{"formula": "NbPt2Se3Te3", "sg": "P3m1", "xc": "PBEsol+DMFT", "Sommerfeld constant [mJ/(mol K²)]": 16.119}
{"formula": "TaVGe", "sg": "P4/nmm", "case": "(100) surface, 3.6 Å film", "xc": "PBEsol+DMFT", "Sommerfeld constant [mJ/(mol K²)]": 8.307}
{"formula": "VRhSb (110)", "sg": "F-43m", "case": "thickness t = 4.2 Å", "xc": "PBEsol+DMFT", "Sommerfeld constant [mJ/(mol K²)]": 25.116}
{"formula": "HfVSn2S8", "sg": "P3m1", "xc": "PBEsol+DMFT", "Sommerfeld constant [mJ/(mol K²)]": 55.21}
{"formula": "Ti2Cu", "sg": "Fmmm", "xc": "PBEsol+DMFT", "Sommerfeld constant [mJ/(mol K²)]": 3.903}
{"formula": "Y2TiCu6", "sg": "P6/mmm", "xc": "PBEsol+DMFT", "Sommerfeld constant [mJ/(mol K²)]": 18.324}
{"formula": "B20 nickel monosilicide (NiSi)", "case": "ε_[111] = -2.4%, uniaxial", "experiment": "unstrained NiSi (Pnma): Sommerfeld coefficient = 1.73 mJ/(mol K²)", "xc": "PBEsol+DMFT", "Sommerfeld constant [mJ/(mol K²)]": 1.432}
{"formula": "V3PdN", "sg": "Pm-3m", "xc": "PBEsol+DMFT", "Sommerfeld constant [mJ/(mol K²)]": 17.010}